Calculated properties

Crystal & Symmetry & Functional & Remark & Mean linear thermal expansion coefficient at 300 K [10⁻⁶/K] & Mean Grüneisen parameter at 300 K & Heat capacity at constant pressure at 300 K [J/(mol K)] & Entropy at 298.15 K [J/(mol K)] & lab value \\
\hline
Sc$_2$Pt$_2$BiSb & P$\bar{4}$m2 & PBEsol & - & 9.025 & 1.750 & 144.48 & 217.80 & - \\
rock-salt KCl & Fm$\bar{3}$m & PBEsol & - & 38.27 & 1.608 & 51.24 & 83.02 & linear thermal expansion coefficient = 36 10⁻⁶/K (sylvite), Grüneisen parameter = 1.6 (298 K, thermal expansion), heat capacity = 51.3 J/(mol K) (298.15 K, evaluated compilation), standard entropy = 82.6 J/(mol K) (298.15 K, evaluated compilation) \\
B2 ScCu & Pm$\bar{3}$m & PET-OMAD-S (machine-learned potential) & - & 13.72 & 1.554 & 48.56 & 74.00 & - \\
TiVRu$_2$ & P4/mmm & PET-OMAD-S (machine-learned potential) & - & 8.019 & 1.959 & 93.64 & 114.04 & - \\
wulfenite (PbMoO$_4$) & - & PET-OMAD-S (machine-learned potential) & - & 16.34 & 1.514 & 121.56 & 163.08 & linear thermal expansion coefficient = 18.7 10⁻⁶/K (powder, 298 to 1173 K, high-temperature X-ray diffraction), Grüneisen parameter = 1.393 (298 K, Hill average from single-crystal elastic constants, ultrasonic pulse), heat capacity = 119.7 J/(mol K) (298.15 K, evaluated compilation), standard entropy = 166.1 J/(mol K) (wulfenite, 298 K) \\
TaNi$_3$ & Fmmm & r2SCAN & - & 8.432 & 1.886 & 95.28 & 119.16 & - \\
KLaTe$_2$ & R$\bar{3}$m & PET-OMAD-S (machine-learned potential) & - & 13.44 & 0.928 & 99.32 & 198.24 & - \\
rock-salt CdSe & - & r2SCAN & - & 21.84 & 2.633 & 51.50 & 90.80 & CdSe (P63mc): linear thermal expansion coefficient = 3.8 10⁻⁶/K (300 K), heat capacity = 48.2 J/(mol K), standard entropy = 80.3 J/(mol K) (298 K) \\
wolframite-type ScNbO$_4$ & - & r2SCAN & - & 3.927 & 0.786 & 112.32 & 101.34 & - \\
Fe & Fm-3m & PET-OMAD-S (machine-learned potential) & - & 11.05 & 2.604 & 23.28 & 24.97 & Fe (Im-3m): heat capacity = 25.5 J/(mol K) (solid); Fe (bcc, Im-3m): Grüneisen parameter = 1.6 (298 K, from expansion, compressibility and heat capacity); Fe (α, Im-3m): linear thermal expansion coefficient = 12 10⁻⁶/K, standard entropy = 27.28 J/(mol K) (298.15 K) \\
KSiH$_3$ & P2$_1$/m & r2SCAN & doubtful & 59.31 & 1.557 & 78.60 & 97.30 & - \\
ordered In$_{0.75}$Ga$_{0.25}$N & Cm & r2SCAN & - & 3.742 & 0.768 & 38.30 & 42.24 & - \\
Pt2SO & Fmmm & PET-OMAD-S (machine-learned potential) & - & 7.149 & 1.182 & 84.16 & 106.84 & - \\
ZrSiSe & P4/nmm & PBEsol & - & 8.410 & 1.293 & 68.49 & 80.46 & - \\
zinc-blende SiGe & F-43m & PBEsol & - & 4.182 & 0.604 & 43.18 & 51.26 & - \\
Y$_3$ScP$_4$ & Pm$\bar{3}$m & PET-OMAD-S (machine-learned potential) & - & 5.803 & 0.895 & 182.88 & 221.04 & - \\